First-principles data

tetragonal Pd2CuAu (P4/mmm)
functional: r2SCAN
real part ε1 of the complex permittivity for 633 nm light: -9.5
ε″(633 nm): 16

monoclinic HfRh2Pt8 (C2/m)
functional: r2SCAN
main component Vzz of the EFG tensor at Hf: -2.60 ×10²¹ V/m²
Hf quadrupolar coupling constant CQ (absolute value): 212 MHz
frequency of the uppermost Hf NQR line: 45.3 MHz
main component Vzz of the EFG tensor at Rh: 1.24 ×10²¹ V/m²

monoclinic InGaAl2O6 (C2/c)
functional: PBEsol, with HSE06's band energies
acoustic phonon contribution to electron resistivity (to the nearest 5%): 0.00 %
electron transport relaxation time τe: 25 fs
mobility of electrons along the most favourable axis, calculated with full matrix elements: 130 cm²/Vs
thermopower magnitude at an electron density of 10¹⁸ cm⁻³ from the same model: 320 μV K⁻¹
electron density-of-states effective mass (HSE06): 0.36 m₀
abs(S) at nh = 10¹⁸ cm⁻³ (same model): 600 μV K⁻¹

orthorhombic ZrNiGe (Pnma)
functional: r2SCAN
a: 6.560 Å
lattice constant b: 3.878 Å
c: 7.330 Å
crystal density: 7.927 g/cm3
avg. NN distance rNN: 2.520 Å
min. Zr–1NN distance: 2.751 Å
expt.: a = 6.553, b = 3.883, c = 7.36 Å (quoted from experiment, on the paper's own axes)

hexagonal Ti3Zr3VBi2 (P-62m)
functional: r2SCAN
E_f: -0.28 eV atom⁻¹

rhombohedral ordered In0.75Ga0.25P (R-3m), P = 3 GPa
functional: TASK
calculated Eg: 0.00 eV
expt.: In0.75Ga0.25P (P63mc): band gap 1.6 eV (nanostructure, 10 K, photoluminescence assigned to band-to-band emission)

trigonal Cs3Ag2PbCl9 (P-3m1)
functional: r²SCAN+rVV10
DOS at EF with SOC: 0.31 per eV per atom

monoclinic InTaO4, Sc_In, 1/4 substitution
functional: SCAN
calculated width of the largest electronic gap close to EF: 4.225 eV
calculated HOMO-LUMO energy gap ΔEHL: 4.225 eV